Computed values

orthorhombic ZrPtAu [Cmcm] by DFT-r2SCAN => volume 18 Å³ per atom
monoclinic HfSi3O8 [C2/m], using the GeSi3O8 cell parameters by DFT-PBEsol => hole mass (harmonic mean over directions) 1.408 m_e
tetragonal CaPt5Zn2 [I4/mmm] by DFT-r2SCAN => bulk modulus 172 GPa
tetragonal AgBr [P4/nmm] by vdW-DF-cx => volume 25 Å³ per atom [measured: AgBr (Fm-3m): volume 24.04 Å³/atom (diffraction)]
cubic LiPd2Pb [Fm-3m] by DFT-r2SCAN => density 10.66 g/cm³, energy above competing phases 7 meV/atom, cohesive energy 3.58 eV/atom, states at Fermi level 0.40 per eV per atom
tetragonal HfH2 by DFT-r2SCAN => energy of formation -0.5 eV per atom [measured: formation enthalpy -132 kJ/mol]
half-Heusler ScNiBi by DFT-PBEsol => lattice constant a 6.167 Å, density 8.855 g/cm³, mean distance to the nearest neighbour 2.670 Å, mean distance from Sc to its 4 nearest neighbours 2.670 Å [measured: a = 6.182 Å (powder XRD)]
tetragonal Na2PdCl4 [P4/mmm] by r2SCAN+rVV10 => density 3.03 g/cm³, energy above competing phases 33 meV/atom, cohesive energy 3.21 eV/atom
RbBi2CuTe4 [Cmcm] by r2SCAN+rVV10 => net moment 0.0 μB per atom
MgO, +1.5% shear, axes [110] and [001] by GW (G0W0@PBE) => theoretical band gap 7.1 eV [measured: unstrained MgO (Fm-3m): band gap 7.8 eV (direct)]
monoclinic Li2Al2SeS3 [Pc] by DFT-r2SCAN => density 2.44 g/cm³, energy above competing phases 1 meV/atom, cohesive energy 4.14 eV/atom
orthorhombic Sr2Ta2O7 [Cmcm] by DFT-HSE06 => theoretical least direct gap 4.50 eV, theoretical band gap with spin-orbit coupling 4.47 eV, density 7.00 g/cm³, energy above competing phases -21 meV/atom [measured: band gap 4.6 eV, band gap 4.5 eV]
tetragonal RbRu2O5F [I-4m2] by DFT-r2SCAN => theoretical band gap 0.3 eV
hexagonal AgCl [P63mc] by DFT-PBEsol => volume 26 Å³ per atom [measured: AgCl (Fm-3m): volume 21.33 Å³/atom (diffraction)]
hexagonal MgRh6As4 [P-6m2] by DFT-r2SCAN => density 9.37 g/cm³, energy above competing phases 24 meV/atom, cohesive energy 4.74 eV/atom, states at Fermi level 0.44 per eV per atom
orthorhombic OsSbP [Pmn21] by r2SCAN+rVV10 => static permittivity 30
AgHg2AsBr2 [I-42d] by DFT-r2SCAN => mean electron mass 0.16 electron masses
tetragonal NaMgGe [P4/nmm] by DFT-r2SCAN (remark: without LO-TO splitting) => top optical phonon 283 cm⁻¹
trigonal K4SbNbO6 [P3] by DFT (LDA) (remark: doubtful) => hole mass (harmonic mean over directions) 6.121 m_e
cubic BaSnO3 [Pm-3m] by DFT-r2SCAN => electronic permittivity 4.35, lowest optical vibration at Γ 132 cm⁻¹, highest vibration at Γ, with the longitudinal shift 710 cm⁻¹, mean frequency of the polar vibrations 183 cm⁻¹ [measured: electronic permittivity 3.3 (cubic perovskite, single crystal)]
W2ReSi2 [P4/mbm] by PET-OMat => rise of pressure for each kelvin at fixed volume and 300 K by a learned potential 3.07 MPa/K
fcc NbH2 by DFT-r2SCAN => theoretical band gap 0.0 eV
monoclinic ScTeI [P21/m] by r2SCAN+D4 => energy of formation -1.4 eV per atom
tetragonal LiNbO2F2 [I-4m2] by r2SCAN+rVV10 => density 3.96 g/cm³, energy above competing phases 41 meV/atom, cohesive energy 5.75 eV/atom